Crystal	Symmetry	System	Functional	Remark	Result	experiment
AsIn₄NP₂	Pmm2, orthorhombic	-	r²SCAN	-	a-axis length 4.041 Å; lattice constant b 8.181 Å; lattice parameter c 5.658 Å; D_calc 5.417 g/cm³; average nearest-neighbor distance ⟨dNN⟩ 2.379 Å; average In nearest-neighbor distance 2.301 Å	-
MnP-type SV	-	-	PBEsol	-	a-axis length 5.769 Å; lattice constant b 3.150 Å; lattice parameter c 5.717 Å; D_calc 5.306 g/cm³; average nearest-neighbor distance ⟨dNN⟩ 2.304 Å	a = 5.854, b = 3.31, c = 5.825 Å (diffraction, on the paper's own axes); SV (phase not stated): density = 4.89 g/cm³ (specific gravity)
SnGe11	C222	-	r²SCAN	-	a-axis length 5.754 Å; lattice constant b 17.25 Å; lattice parameter c 5.753 Å; D_calc 5.337 g/cm³; average nearest-neighbor distance ⟨dNN⟩ 2.476 Å; d_min(Ge–first shell) 2.460 Å	-
CoCr₂Ge	F4̄3m, cubic	-	PBEsol	doubtful	a-axis length 5.694 Å	-
half-Heusler NiSnTi	-	-	HSE06+D3	-	a-axis length 5.797 Å	a = 5.93 Å (half-Heusler, MgAgAs type)
Fe₂MnNi₂Pt	Pm, monoclinic	point defect Li_Ni (next to 6 Fe, 2 Mn, 3 Ni and 1 Pt), x_Li = 12.5%	PBEsol	-	a-axis length 4.408 Å; lattice constant b 2.631 Å; lattice parameter c 6.242 Å; average nearest-neighbor distance at the 12-coordinate dopant site 2.581 Å; relative change in volume per atom 0.371 %	-
rhombohedral CdO₃Ti	-	pressurized to 6 GPa	r²SCAN	-	a-axis length 5.219 Å; lattice parameter c 14.66 Å; D_calc 6.001 g/cm³; average nearest-neighbor distance ⟨dNN⟩ 1.943 Å	CdO3Ti (ilmenite, R-3) at ambient pressure: a = 5.234, c = 14.822 Å (powder), density = 5.8 g/cm³
Al₄Co₃Ru	P4/mmm, tetragonal	-	r²SCAN	-	a-axis length 2.870 Å; lattice parameter c 11.46 Å; D_calc 6.786 g/cm³; average nearest-neighbor distance ⟨dNN⟩ 2.473 Å	-
Au5In4Bi	P3m1	-	r²SCAN	-	a-axis length 4.524 Å; lattice parameter c 13.24 Å; D_calc 11.70 g/cm³; average nearest-neighbor distance ⟨dNN⟩ 2.803 Å	-
TaWV2C4	C2/m	-	PBEsol	-	a-axis length 9.938 Å; lattice constant b 3.019 Å; lattice parameter c 5.257 Å; D_calc 11.00 g/cm³; average nearest-neighbor distance ⟨dNN⟩ 2.089 Å; interaxial angle β in the conventional cell 99.96 degrees	-
Fe₃La₂	P3̄m1, trigonal	point defect Mn_Fe (6-fold site), site fraction 1/18	r²SCAN	-	a-axis length 4.138 Å; lattice parameter c 8.166 Å; average nearest-neighbor distance at the 6-coordinate dopant site 2.466 Å; relative change in volume per atom 0.456 %	-
HgSe	I4̄3m, cubic	-	r²SCAN	-	a-axis length 8.462 Å; D_calc 6.128 g/cm³; average nearest-neighbor distance ⟨dNN⟩ 2.547 Å	HgSe (F-43m): density = 8.25 g/cm³ (300 K)
Pd₆ScTa	P4/mmm, tetragonal	-	r²SCAN	-	a-axis length 3.951 Å; lattice parameter c 7.930 Å; D_calc 11.59 g/cm³; average nearest-neighbor distance ⟨dNN⟩ 2.765 Å	-
Ti4RuFe3	I4/mmm	-	r²SCAN	-	a-axis length 4.210 Å; lattice parameter c 23.83 Å; D_calc 7.238 g/cm³; average nearest-neighbor distance ⟨dNN⟩ 2.569 Å; d_min(Ru–first shell) 2.591 Å; maximum first-shell bond length around ruthenium 2.593 Å	-
LaCuO3	R-3c	-1% biaxial strain in the (0001) plane	r²SCAN	-	a-axis length 5.438 Å; lattice parameter c 13.29 Å; D_calc 7.333 g/cm³; average nearest-neighbor distance ⟨dNN⟩ 2.044 Å; d_min(La–first shell) 2.472 Å; maximum first-shell bond length around lanthanum 2.725 Å	unstrained LaCuO3 (R-3c): a = 5.499, c = 13.217 Å (diffraction)
AlCu₂Fe₄Hf₄In₃Rh₂	Fmm2, orthorhombic	(001) biaxial strain, ε = -1%	PBEsol	-	a-axis length 8.666 Å; lattice constant b 8.692 Å; lattice parameter c 12.73 Å; D_calc 11.37 g/cm³; average nearest-neighbor distance ⟨dNN⟩ 2.629 Å; d_min(Al–first shell) 2.564 Å	-
CRu₃Zr	Pm3̄m, cubic	point defect Ta_Zr, site fraction 1/8	r²SCAN	-	a-axis length 4.066 Å; average nearest-neighbor distance at the 12-coordinate dopant site 2.825 Å; relative change in volume per atom -0.455 %	-
Sc4Pd2AuIn	R-3m	Co substituting for Pd, 1 in 8	r²SCAN	-	a-axis length 4.764 Å; lattice parameter c 23.55 Å; average nearest-neighbor distance at the 14-coordinate dopant site 3.090 Å; relative change in volume per atom -0.484 %	-
CaMo₂O₅	P2₁/m, monoclinic	(100) biaxial strain, ε = -1.5%	r²SCAN	-	a-axis length 5.328 Å; lattice constant b 3.287 Å; lattice parameter c 11.65 Å; D_calc 5.079 g/cm³; average nearest-neighbor distance ⟨dNN⟩ 1.936 Å; d_min(Ca–first shell) 2.382 Å	-
rock-salt TeY	-	-	r²SCAN	-	a-axis length 6.166 Å; D_calc 6.134 g/cm³; average nearest-neighbor distance ⟨dNN⟩ 3.083 Å; mean interatomic distance between tellurium and its 6 nearest neighbouring atoms 3.083 Å	a = 6.095 Å (NaCl type)
Al₃Ga₂RuSc₃	P31m, trigonal	point defect Sn_Ga, site fraction 1/6	r²SCAN	-	a-axis length 6.677 Å; lattice parameter c 4.169 Å; average nearest-neighbor distance at the 9-coordinate dopant site 2.872 Å; relative change in volume per atom 1.783 %	-
tetradymite (Bi2Te2S)	R-3m	-	HSE06+D3	-	a-axis length 4.239 Å; lattice parameter c 30.31 Å; D_calc 7.448 g/cm³; average nearest-neighbor distance ⟨dNN⟩ 3.005 Å; d_min(Te–first shell) 3.016 Å; maximum first-shell bond length around tellurium 3.016 Å	a = 4.238, c = 29.589 Å (tetradymite), density = 7.3 g/cm³ (tetradymite, natural mineral)
CuLa₃Se₇Sn	P6₃, hexagonal	(0001) biaxial strain, ε = -1.2%	r²SCAN	-	a-axis length 10.64 Å; lattice parameter c 6.506 Å; D_calc 5.995 g/cm³; average nearest-neighbor distance ⟨dNN⟩ 2.578 Å; d_min(Sn–first shell) 2.506 Å; maximum first-shell bond length around tin 2.539 Å	unstrained CuLa3Se7Sn (hexagonal, P63): a = 10.721, c = 6.277 Å, density = 6.1208 g/cm³ (calculated from X-ray cell)
Ag₅Pt	Pmmm, orthorhombic	-	r²SCAN	doubtful: the k-mesh, or the interpolation on it, may be too coarse	a-axis length 2.865 Å; lattice constant b 4.085 Å; lattice parameter c 8.632 Å	-